TlReO4 (β, scheelite type, I41/a, 24 atoms per cell, form stable above 123 C) | measured | unit-cell volume 442.3 Å³, or 18.43 Å³ per atom
CaCO3 (Pnma, Z = 4, diffraction) | measured | unit-cell volume 227.3 Å³, or 11.36 Å³ per atom
Cs2NaYCl6 (Fm-3m, 40 atoms per cell, X-ray powder diffraction) | measured | unit-cell volume 1236 Å³, or 30.90 Å³ per atom
BaHoFe2O5 (Pmma, 18 atoms per cell, diffraction) | measured | unit-cell volume 232.9 Å³, or 12.94 Å³ per atom
YSb (NaCl type, Fm-3m, Z = 4) | measured | unit-cell volume 234.3 Å³, or 29.29 Å³ per atom
PuP (NaCl type, Fm-3m, 8 atoms per cell) | measured | unit-cell volume 181.2 Å³, or 22.65 Å³ per atom
Au2AlHf (Cu2AlMn type, Fm-3m, 16 atoms per cell, from two-phase alloy of this nominal composition, X-ray powder diffraction) | measured | unit-cell volume 281 Å³, or 17.56 Å³ per atom
Na3H2OsO6 (P21/m, Z = 2, 293 K, diffraction) | measured | unit-cell volume 280.9 Å³, or 11.71 Å³ per atom
HoTiGe (P4/nmm, Z = 2, diffraction) | measured | unit-cell volume 121.8 Å³, or 20.30 Å³ per atom
BaGdFe2O5 (Pmma, 18 atoms per cell, diffraction) | measured | unit-cell volume 235.8 Å³, or 13.10 Å³ per atom
CoMnSb (cubic Co2MnSb/MnSb superstructure with doubled cell, Fm-3m, 96 atoms per cell, powder, X-ray diffraction) | measured | unit-cell volume 1614 Å³, or 16.81 Å³ per atom
DyMnO3 (hexagonal, P63cm, Z = 6, powder XRD) | measured | unit-cell volume 380.2 Å³, or 12.67 Å³ per atom
YbRh2 (Fd-3m, 24 atoms per cell, powder X-ray diffraction) | measured | unit-cell volume 410.5 Å³, or 17.10 Å³ per atom
FePO4 (Pnma, 24 atoms per cell, diffraction) | measured | unit-cell volume 271.7 Å³, or 11.32 Å³ per atom
BaZr2F10 (C2/c, Z = 4, diffraction) | measured | unit-cell volume 777.8 Å³, or 14.96 Å³ per atom
Lu2NiSn6 (Cmmm, Z = 2, diffraction) | measured | unit-cell volume 418.3 Å³, or 23.24 Å³ per atom